CeNi₄In (F4̄3m, no. 216)
functional: r2SCAN
mean atomic volume: 14.5 A^3/atom

ordered Ba₀.₅Sr₀.₅Cu (P6̄m2, no. 187)
functional: r2SCAN+rVV10
mean atomic volume: 32.6 A^3/atom

PON (Ima2)
functional: HSE06
theoretical bandgap: 7.07 eV

TaNbCN (P3m1, no. 156), substitutional Se on the N site (SeN), 11.1% Se-doped
functional: MS2
DOS within ~0.4 eV of EF: 0.473 states/eV per atom

BaCu₂Al (R3̄m, no. 166)
functional: r2SCAN
solar absorptance αs (flat surface): 39 %
−ε1/ε2 at 555 nm: 0.97
R(555 nm): 62 %
luminous transmittance in daylight (10 nm film): 50 %
polarised reflectance contrast ΔR at 555 nm: 31 points
second-highest principal plasma energy divided by the highest: 1

ZnTe with 1% ZnSe, doped with 10^15.4 cm⁻³ Na and 10^16 cm⁻³ Cl, grown at 475 °C with anion share 0.45
functional: VASP (PBEsol)
remark: an upper limit
log10 dopant solubility [cm^-3]: 10.00

Fe₃AlO₆ (R3, no. 146)
functional: r2SCAN+U
mean atomic volume: 9.7 A^3/atom

tetragonal BaMoO₄
functional: PBEsol
remark: without LO-TO splitting
highest-frequency Γ mode without LO–TO splitting: 886 cm-1
expt.: highest zone-centre phonon = 892 cm⁻¹ (spontaneous Raman)

K₂AuAs (Cmcm, no. 63)
functional: HSE06
theoretical bandgap: 1.51 eV

NiTa₃S₆ (Cm, no. 8)
functional: r2SCAN
remark: the magnetic order is undecided
largest atomic magnetic moment: 1.29 μB
μ0M: 0.11 T
magnitude of the spin polarisation of the Fermi-level density of states: 22 %
E(lowest non-FM order) − E(FM): 1 meV per magnetic atom

PbNiF₆ (R3̄, no. 148)
functional: r2SCAN+U
ρ: 5.88 g cm⁻³
signed distance to the hull of all other phases (positive above): -26 meV/atom

scheelite-type PbWO₄
functional: HSE06
theoretical bandgap: 4.43 eV
expt.: band gap = 3.9 eV (scheelite)

Ti₆AlN₇ (C2/m, no. 12)
functional: GFN1-xTB (tight binding)
lowest optical phonon frequency at Γ (imaginary shown as negative): 168.6 cm-1

CsS₂O₃ (C2, no. 5)
functional: HSE06
theoretical smallest direct gap: 5.26 eV

Sr₃Mn₂N₄ (C2, no. 5)
functional: r2SCAN+rVV10
net magnetic moment μ: 0.00 Bohr magnetons per atom

NdMnCoSiC (C2/m), double counting: fixed, kelvin: 600
functional: PBEsol+DMFT at 600 K with a fixed double counting
remark: 4f levels left out
relative DMFT spectral weight of the magnetic ions at the poorer gap edge (taken as 0 for no gap or a gap set by a wide band): 0.0 %